Task: estimate the DFT (r2SCAN) result for diopside-type CaMgGe2O6.
Answer: formation energy per atom -2.46 eV/atom

Q: What does r2SCAN+rVV10 give for Na3MgSbTe (space group P4/nmm)?
A: The formation energy per atom is -0.86 eV/atom.

Task: estimate the r2SCAN+rVV10 result for Sr2CdGe3N6 (space group I-42d) (no spin).
Answer: formation energy per atom -0.54 eV/atom

Q: What does DFT-PBEsol give for SrPd2Al2 (space group I4/mmm)?
A: The formation energy per atom is -0.72 eV/atom.

Q: What does DFT (r2SCAN) give for Rb2AlH5 (space group P4/mmm)?
A: The formation energy per atom is -0.31 eV/atom.

Q: What does DFT (r2SCAN) give for Sr2LaTe3 (space group I4/mmm)?
A: The formation energy per atom is -1.94 eV/atom.

Experimentally, PON (alloy, I-42d) has a formation enthalpy of -371.7 kJ/mol, or -1.284 eV/atom (298 K, high-temperature solution calorimetry in sodium molybdate melt).
Task: estimate the DFT (r2SCAN) result for PON (space group Ima2).
Answer: formation energy per atom -1.24 eV/atom

Task: estimate the DFT-PBE result for ScSnS2Br (space group Pnma).
Answer: formation energy per atom -1.29 eV/atom

Q: What does PET-OMAD-S (machine-learned potential) give for AlPb3 (space group Pm-3m)?
A: The formation energy per atom is 0.17 eV/atom.

Q: What does HSE06+D3 give for Ga2Te11(NH2)2 (space group P1)?
A: The formation energy per atom is -0.20 eV/atom.

Task: estimate the DFT (r2SCAN) result for BaSn2P2 (space group P4_2mc).
Answer: formation energy per atom -0.55 eV/atom

Q: What does DFT (r2SCAN) give for Ba4CeMn3O12 (space group R-3m)?
A: The formation energy per atom is -2.84 eV/atom.

Q: What does r2SCAN+rVV10 give for RbKAgAs (space group Ama2)?
A: The formation energy per atom is -0.47 eV/atom.

Q: What does DFT (r2SCAN) give for Mo2H3 (space group P-4m2)?
A: The formation energy per atom is 0.10 eV/atom.

Task: estimate the DFT (r2SCAN) result for Ca2YGe2Si2 (space group P4_2/nmc).
Answer: formation energy per atom -0.64 eV/atom

Task: estimate the r2SCAN+rVV10 result for Li2SrI4 (space group I-42m).
Answer: formation energy per atom -1.52 eV/atom

Q: What does r2SCAN+rVV10 give for SrYCuCoO5 (space group P4mm)?
A: The formation energy per atom is -2.35 eV/atom.

Q: What does PET-OMat-S (machine-learned potential) give for Ga3P2As (space group I-4m2)?
A: The formation energy per atom is -0.38 eV/atom.

Q: What does DFT-PBE give for ordered SrHf0.5Ti0.5O3 (space group I4/m)?
A: The formation energy per atom is -3.22 eV/atom.

Q: What does DFT-PBE give for TiNbAl2 (space group I4/mmm)?
A: The formation energy per atom is -0.38 eV/atom.

Q: What does MACE-MPA-0 (machine-learned potential) give for PtPdSi2 (space group P2_1/m)?
A: The formation energy per atom is -0.63 eV/atom.

Q: What does DFT (r2SCAN) give for HfZrRu2H6 (space group Amm2)?
A: The formation energy per atom is -0.44 eV/atom.

Q: What does DFT-PBEsol give for LuNiSn4 (space group Cmcm)?
A: The formation energy per atom is -0.39 eV/atom.

Q: What does DFT (r2SCAN) give for ScNiGa2 (space group Cmcm)?
A: The formation energy per atom is -0.69 eV/atom.

Task: estimate the r2SCAN+rVV10 result for CaYTe2 (space group R-3m).
Answer: formation energy per atom -1.72 eV/atom

Measurements on AuAl (β) find a formation enthalpy of -77.4 kJ/mol.
Task: estimate the r2SCAN+D3(BJ) result for AuAl (space group Pm-3m).
Answer: formation energy per atom -0.25 eV/atom

Q: What does r2SCAN+rVV10 give for YAgTe2 (space group P3m1)?
A: The formation energy per atom is -1.05 eV/atom.

Task: estimate the DFT (r2SCAN) result for B4P4N4Se3 (space group P3).
Answer: formation energy per atom -0.75 eV/atom

Task: estimate the MACE-MPA-0 (machine-learned potential) result for TiSb2 (space group I4/mcm).
Answer: formation energy per atom -0.40 eV/atom

Task: estimate the DFT (r2SCAN) result for Ra3Au (space group R-3c).
Answer: formation energy per atom -0.40 eV/atom

Task: estimate the DFT (r2SCAN) result for TiNbPt6 (space group P-6m2) (spin-restricted).
Answer: formation energy per atom -0.80 eV/atom

Q: What does DFT (r2SCAN) give for Na2LiAu (space group Cmme)?
A: The formation energy per atom is -0.20 eV/atom.